Calculations on the hafnium tungsten carbide HfWC2 (space group P-3m1) with GGA-PBEsol yield an e-ph resistivity at room temperature (I ∥ ab) of 66.61 μΩ-cm, a phonon-induced electrical resistivity in the c direction at room temperature of 42.37 μΩ-cm, an electron-phonon coupling constant λ of 0.829 and an electronic mean free path at room temperature of 2.565 nm.
With GGA-PBEsol, we obtain for L12 HfRh3 (biaxially strained by -3.6% in the (001) plane) an e-ph resistivity at room temperature (I ∥ ab) of 10.14 μΩ-cm, a phonon-induced electrical resistivity in the c direction at room temperature of 11.29 μΩ-cm, an electron-phonon coupling constant λ of 0.368 and an electronic mean free path at room temperature of 7.894 nm.
Experiment gives VN (Fm-3m) a resistivity of 85.9 μΩ cm, a resistivity of 85 μΩ cm (295 K, handbook value) and an electron–phonon coupling constant of 0.54 (by McMillan's formula, Coulomb parameter 0.11). With GGA-PBEsol, we obtain for WC-type vanadium nitride (remark: doubtful) an e-ph resistivity at room temperature (I ∥ ab) of 18.69 μΩ-cm, a phonon-induced electrical resistivity in the c direction at room temperature of 19.68 μΩ-cm, an electron-phonon coupling constant λ of 0.076 and an electronic mean free path at room temperature of 31.36 nm.
In the lab, Ta2C (P-3m1) shows a resistivity of 49 μΩ cm (293 K). With r²SCAN, we obtain for anti-CdI2-type tantalum hemicarbide an e-ph resistivity at room temperature (I ∥ ab) of 15.22 μΩ-cm, a phonon-induced electrical resistivity in the c direction at room temperature of 12.02 μΩ-cm, an electron-phonon coupling constant λ of 0.195 and an electronic mean free path at room temperature of 17.73 nm.
Experimentally, AlNTi2 (P63/mmc) has a resistivity of 25 μΩ cm (300 K, residual resistivity ratio 8.6) and a resistivity of 39 μΩ cm (295 K). With GGA-PBEsol, we obtain for AlNTi2 MAX phase an e-ph resistivity at room temperature (I ∥ ab) of 16.52 μΩ-cm, a phonon-induced electrical resistivity in the c direction at room temperature of 22.40 μΩ-cm, an electron-phonon coupling constant λ of 0.265 and an electronic mean free path at room temperature of 8.695 nm.
When unstrained Ag (Fm-3m) is measured, the resistivity is 1.6 μΩ cm (300 K) and the electron–phonon coupling constant is 0.11 (tunnelling). When unstrained Ag (fcc, Fm-3m) is measured, the resistivity is 1.62 μΩ cm (293 K). With GGA-PBEsol, we obtain for fcc silver (biaxially strained by -0.75% in the (001) plane) an e-ph resistivity at room temperature (I ∥ ab) of 1.626 μΩ-cm, a phonon-induced electrical resistivity in the c direction at room temperature of 1.630 μΩ-cm, an electron-phonon coupling constant λ of 0.121 and an electronic mean free path at room temperature of 52.93 nm.
With r²SCAN, we obtain for MoP (molybdenum phosphide) (space group P-6m2) (uniaxially strained by +1.6% along [0001], zero transverse strain) an e-ph resistivity at room temperature (I ∥ ab) of 13.42 μΩ-cm, a phonon-induced electrical resistivity in the c direction at room temperature of 9.793 μΩ-cm, an electron-phonon coupling constant λ of 0.291 and an electronic mean free path at room temperature of 10.12 nm.
In experiments on unstrained TiC (NaCl type, Fm-3m), the resistivity is 52 μΩ cm (298 K). In experiments on unstrained TiC (cubic, Fm-3m), the resistivity is 52.5 μΩ cm. Calculations on rock-salt TiC (space group Fm-3m) (-0.5% uniaxial strain along [111]) with GGA-PBEsol yield an e-ph resistivity at room temperature (I ∥ ab) of 12.49 μΩ-cm, a phonon-induced electrical resistivity in the c direction at room temperature of 11.81 μΩ-cm, an electron-phonon coupling constant λ of 0.195 and an electronic mean free path at room temperature of 22.45 nm.